Simulation summary

[DFT-r2SCAN] monoclinic BaInF5 (barium indium fluoride) (P21/c, #14): shortest In–F distance = 2.05 Å, shortest Ba–F distance = 2.63 Å
[DFT-r2SCAN] tetragonal Rh2IrAu intermetallic (P4/mmm, #123): ε″ (interband, 3 eV) = 15, ε″ (interband, 5 eV) = 5.3
[DFT-r2SCAN] orthorhombic MgPd6Au5 intermetallic (Immm, #71): ε″ (interband, 0.5 eV) = 62, ε″ (interband, 0.75 eV) = 37, ε″ (interband, 1 eV) = 28, ε″ (interband, 1.25 eV) = 23, ε″ (interband, 1.5 eV) = 20, ε″ (interband, 2 eV) = 16
[DFT-HSE06] hexagonal AgBiSeS (P63mc, #186): computed minimum direct band gap = 1.59 eV, computed energy gap including spin-orbit interaction = 0.83 eV, computed min. direct gap (incl. SOC) = 1.01 eV
[r2SCAN+rVV10] orthorhombic Li2LaSbSe4 (Imma, #74): mean Bader charge on lithium atoms = 0.91 e, mean Bader charge on lanthanum atoms = 1.82 e, mean Bader charge on antimony atoms = 1.04 e, mean Bader charge on selenium atoms = -1.17 e
[r2SCAN0] AlB2-type CrB2 (P6/mmm, #191): shear modulus of a randomly oriented polycrystal = 217 GPa, E_iso = 495 GPa, isotropic transverse contraction ratio = 0.142, elastic stiffness c11 = 647 GPa, elastic stiffness c12 = 87.7 GPa, elastic stiffness c13 = 63.5 GPa; vs observed: shear modulus = 175 GPa (single crystal, 300 K, rectangular parallelepiped resonance), Young's modulus = 540 GPa, Poisson's ratio = 0.207 (300 K, Hill average of measured elastic constants), C11 = 583.7 GPa (single crystal, 300 K, rectangular parallelepiped resonance), C12 = 117.3 GPa (single crystal, 300 K, rectangular parallelepiped resonance), C13 = 119.7 GPa (single crystal, 300 K, rectangular parallelepiped resonance)
[SevenNet-0 (machine-learned potential)] BeCu2SnSe3S (P1): ΔE_f = -0.44 eV per atom
[DFT-r2SCAN] Mn2Al9 (P21/c): EFG V_zz (Mn) = 2.37 ×10²¹ V/m², Mn quadrupolar asymmetry parameter η_Q = 0.66, unsigned quadrupole coupling constant (QCC) of Mn = 19.0 MHz, highest NQR transition frequency for Mn = 5.31 MHz
[r2SCAN+rVV10] trigonal LiZrSe2 (lithium zirconium selenide) (P-3m1, #164): spin polarization P of the electric current (P < 0 for minority spin) = 0.00 %, rms electron velocity at the Fermi level = 5.67 10⁵ m/s, minimum plasma energy ħω_p over all directions = 1.80 eV, ρλ = 17.4 10⁻¹⁶ Ω m², resistivity × electron MFP, best axis = 12.5 10⁻¹⁶ Ω m², resistivity times electron mean free path along the axis where the product is largest = 81.1 10⁻¹⁶ Ω m²
[DFT-r2SCAN] hexagonal La5Ge3N (P63/mcm, #193), (10-12) facet: WF = 2.25 eV
[DFT-r2SCAN] tetragonal MnFe2Co3 intermetallic (P4/mmm, #123) (remark: metallic, and in good metals electrons carry most of the heat): Pugh's ratio B/G = 1.64, P-wave velocity V_P = 6.74 km s⁻¹, v_t = 3.91 km s⁻¹, Debye velocity = 4.34 km s⁻¹, Debye temperature T_D = 573 K, minimum lattice contribution to the thermal conductivity = 1.6 W/mK
[DFT-r2SCAN] monoclinic AlGaS2Se (Cc, #9): volume per atom = 24.7 A^3/atom